Compound; Symmetry; Case; Functional; Mean atomic volume [Å3/atom]; experimental value
Ti2AsTe; P-6m2; -; r²SCAN; 20.1; -
Cd5Be2STe6; Cm; -; PBEsol; 28.9; -
Cs2PrBiS4; P2/m; -; r2SCAN+rVV10; 30.8; -
4H-silicon carbide; -; -3.6% biaxial strain in the (0001) plane; LDA; 9.6; unstrained SiC (R3m): volume 10.33 Å³/atom (diffraction)
Zn4O3Te; I-42m; -; r²SCAN; 14.8; -
ErIrBe4; F-43m; -; r²SCAN; 11.7; -
copper iron selenide; P-42m; -; r²SCAN; 20.8; CuFeSe2 (P-42c): volume 21.12 Å³/atom (diffraction)
Na15Sn4ReO18F2; P-1; -; r2SCAN+rVV10; 11.9; -
CaO3; Aea2; -; HSE06; 12.2; -
NaTl2GaBr4; P2/m; -; r2SCAN+rVV10; 31.7; -
HoMn2; Fd-3m; -; PET-OMat-S (machine-learned potential); 16.8; -
TaNb2Ge6; C222; -; r²SCAN; 16.1; -
Cs2Na2SIBr; I4mm; -; r²SCAN; 40.1; -
AgVCl5; P-1; -; HSE06; 29.2; -
CaLa8Ru4; C2/m; -; r²SCAN; 32.4; -
TiMnNiAl; F-43m; -; OFR2; 12.3; -